Calculated properties

2H-moly disulfide (space group P6₃/mmc), substitutional Nb impurity at the Mo site next to a substitutional Se impurity at the S site
functional: HSE06 hybrid DFT
binding energy of the complex (energy cost of separating the pair) for Fermi level at the valence band maximum: -0.04 eV
binding energy of the complex (energy cost of separating the pair) for Fermi level in the middle of the gap: -0.04 eV
binding energy of the complex (energy cost of separating the pair) for Fermi level at the conduction band minimum: -0.04 eV
binding energy of the complex (energy cost of separating the pair) for neutral pair from neutral constituents: -0.04 eV

V11Ir (space group Immm)
functional: PET-OMat-S (machine-learned potential)
lowest optical phonon frequency at Γ (imaginary shown as negative): 141.0 1/cm

Y3NiPt2 (space group P21/m)
functional: r2SCAN meta-GGA
optical absorption per unit volume of a small spherical particle in water between 400 and 700 nm: 19 μm²/μm³
optical absorption per unit volume of a small spherical particle in water between 700 and 1350 nm: 5.8 μm²/μm³

Na₃Ga(SO₄)₃ (space group R3̄)
functional: HSE06 hybrid DFT
theoretical E_gap: 6.96 eV

Ag5S2F (space group Cm)
functional: r2SCAN meta-GGA
electronic density of states at the Fermi level N(EF): 0.074 per eV per atom

Ca2Al3 (space group Fdd2)
functional: r2SCAN meta-GGA
bulk elastic modulus: 47 GPa

Hf-Pd compound Hf₂Pd (space group I4/mcm)
functional: MACE-MPA-0 (machine-learned potential)
cell volume per atom: 19.7 Å3/atom
experiment: Hf2Pd (I4/mmm): volume 19.48 Å³/atom (diffraction)

ZrPt₂Se₅Te (space group Cm)
functional: HSEsol
theoretical lowest direct bandgap: 1.054 eV

Nb-1212 (Sr₂GdCu₂NbO₈) (space group I4/mcm)
functional: r2SCAN meta-GGA
remark: has imaginary modes
maximum imaginary frequency in the phonon spectrum (given as negative): -81 1/cm
upper limit of the phonon spectrum: 857 1/cm

Zr₂N₂Se (space group P6₃/mmc), Se self-interstitial, in the growth regime where the defect forms most readily
functional: r2SCAN with HSE06 band edges
remark: further charges may be stable
defect formation enthalpy with the Fermi energy at midgap: 6.12 eV

CsCuO (cesium copper oxide) (space group I4/mmm)
functional: r2SCAN meta-GGA
bulk elastic modulus: 27 GPa

P-62m CaAgP(10-10) on Pm-3m BaZrO3(100)
functional: r2SCAN+rVV10
work of interfacial separation: 1.54 J/m2
shortest nearest-neighbor distance across the interface: 2.33 Å
interface dipole Δ: 0.340 eV

Ti-Co-Ni-Pt compound TiCoNiPt (space group Pmmm)
functional: r2SCAN meta-GGA
average volume of titanium atoms by Bader partitioning: 8.8 Å³
average volume of cobalt atoms by Bader partitioning: 11.8 Å³
average volume of nickel atoms by Bader partitioning: 11.8 Å³
average volume of platinum atoms by Bader partitioning: 18.5 Å³

Zn₂SiS₄ (space group I4̄2m)
functional: r2SCAN meta-GGA
bulk elastic modulus: 51 GPa

Zn₂InPN₄ (space group Pmn2₁)
functional: strained cells' stresses (r2SCAN)
longitudinal modulus M passed to AMSET: 299 GPa

La₂PdO₂ (lanthanum palladium oxide) (space group I4/mmm)
functional: r2SCAN meta-GGA
average electron effective mass: 0.64 m₀